Calculated properties

According to PBEsol, tetragonal uranium diantimonide (No. 129) (remark: not the ground state) has a bulk modulus of 84 GPa. Measurements on it find a bulk modulus of 68.7 GPa (tetragonal anti-Cu2Sb type, 300 K, powder X-ray diffraction in diamond anvil cell).

According to r2SCAN, cubic Pd12AuB4 (No. 204) has a bulk modulus of 164 GPa.

According to r2SCAN, InRhTeO6 (P-31c) has a bulk modulus of 176 GPa.

At the r2SCAN+U+rVV10 level, Sr2MnSi2O7 (P-421m) shows a bulk modulus of 94 GPa.

According to EAM (force field), monoclinic Au2Ag3 (No. 12) has a bulk modulus of 129 GPa.

According to r2SCAN, BaZn3 (R-3m) has a bulk modulus of 43 GPa.

According to r2SCAN, B2 MnNi has a bulk modulus of 151 GPa.

At the r2SCAN level, tetragonal Co2PdPt3 (No. 123) shows a bulk modulus of 230 GPa.

According to r2SCAN+rVV10, Reuss's bound at 300 K, NaCl-type ytterbium monoselenide has a bulk modulus of 57 GPa. In the lab, it shows a bulk modulus of 61 GPa (powder, high-pressure X-ray diffraction).

According to r2SCAN, rhombohedral MgMn4S3Se2 (No. 160) (at the lattice parameters of MgCd4S3Se2) has a bulk modulus of 39 GPa.

At the r2SCAN level, hexagonal SrAg2Al3 (No. 191) shows a bulk modulus of 76 GPa.

According to optPBE-vdW, tetragonal FePd2Cu (No. 123) has a bulk modulus of 152 GPa.

At the HSE06 level, cubic MgCa (No. 221) shows a bulk modulus of 26 GPa.

According to r2SCAN+rVV10, monoclinic perrhenyl fluoride (No. 13) has a bulk modulus of 21 GPa.

According to r2SCAN, SmRh2 (Fd-3m) has a bulk modulus of 161 GPa.

According to r2SCAN0, B32 LiIn has a bulk modulus of 45 GPa. In experiments on it, the bulk modulus is 47 GPa.

According to PBEsol, tetragonal Rb2CaCl2Br2 (No. 139) has a bulk modulus of 19 GPa.

At the r2SCAN level, monoclinic BaSr2OsO6(O2) (No. 10) shows a bulk modulus of 88 GPa.

According to PBEsol, rhombohedral Cs2K2ZnBi2 (No. 166) has a bulk modulus of 11 GPa.

According to PBEsol, monoclinic In3GaAl2As6 (No. 8) has a bulk modulus of 64 GPa.

According to r2SCAN+U, tetragonal rutile vanadium dioxide has a bulk modulus of 264 GPa. Experimentally, VO2 (monoclinic M1, P21/c) has a bulk modulus of 194 GPa (single crystal, 300 K, single-crystal XRD equation of state).

According to r2SCAN, Ti2NbC3 (P-3m1) has a bulk modulus of 279 GPa.

According to PET-OMat-S (machine-learned potential), hexagonal Y3Co2Sn4 (No. 174) has a bulk modulus of 82 GPa.

At the MACE-MPA-0 (machine-learned potential) level, orthorhombic Pb2Bi2S7 (No. 74) shows a bulk modulus of 53 GPa.